We ran PBEsol on Al4AsSbBi2 (P2/m) and found that its volume is 23.0 Å³ per atom.
When ScCo16Si15 (R3) is calculated with r2SCAN, the volume is 10.8 Å³ per atom.
We ran MS-B86bl on TiW4Si3C8 (P3m1) and found that its volume is 12.0 Å³ per atom.
We ran r2SCAN+rVV10 on CaSnCl4 (C2/m) and found that its volume is 28.6 Å³ per atom.
When BaPtSi3 (I4mm) is calculated with r2SCAN, the volume is 19.7 Å³ per atom.
We ran r2SCAN on VWMnB4 (Imm2) and found that its volume is 8.8 Å³ per atom.
When Na3MnH6 (R-3) (-2.4% biaxial strain in the (11-20) plane) is calculated with r2SCAN+rVV10, the volume is 10.1 Å³ per atom.
We ran r2SCAN on Pd8InSn2 (C2/m) and found that its volume is 16.4 Å³ per atom.
When NbVW (Imma) is calculated with vdW-DF2, the volume is 17.3 Å³ per atom.
We ran PBEsol on DyAgCu4 (I-4m2) and found that its volume is 14.5 Å³ per atom.
When GdCo3O6 (C2/m) is calculated with r2SCAN+U, the volume is 11.0 Å³ per atom.
When LaSeO3F (P21/m) is calculated with SevenNet-l3i5+D3(BJ) (machine-learned potential), the volume is 19.2 Å³ per atom.
We ran PBEsol on Ca2MgAl2Se6 (P1) and found that its volume is 29.1 Å³ per atom.
We ran r2SCAN on CrCoP2 (Pmn21) and found that its volume is 12.3 Å³ per atom.
When Li2LaYS4 (I-4m2) is calculated with SCAN, the volume is 22.3 Å³ per atom.
We ran optB86b-vdW on KSb5S8 (Pc) and found that its volume is 25.6 Å³ per atom.
We ran PBEsol on Sr2CuO4 (I4/mmm) (at 4 GPa) and found that its volume is 12.4 Å³ per atom.
We ran LDA on K2Si4O9 wadeite and found that its volume is 11.6 Å³ per atom. Experimentally, it has a volume of 12.00 Å³/atom (diffraction).
We ran HSEsol on ZnSi3P2 (I-4m2) and found that its volume is 19.1 Å³ per atom.
We ran r2SCAN+rVV10 on In4Ge4Si4AsP3 (Cm) and found that its volume is 23.4 Å³ per atom.
We ran r2SCAN on Cd2Si (Fm-3m) (remark: doubtful) and found that its volume is 22.1 Å³ per atom.
We ran MACE-MPA-0 (machine-learned potential) on CaCo2SiSb (I4mm) (+1.2% isotropic strain within the (001) plane) and found that its volume is 17.2 Å³ per atom.
We ran PET-OMat-S+D3(BJ) (machine-learned potential) on ZnBi2S4 (P-3m1) and found that its volume is 25.8 Å³ per atom.
When MgCo4(P2O7)4 (P1) is calculated with r2SCAN+U, the volume is 12.2 Å³ per atom.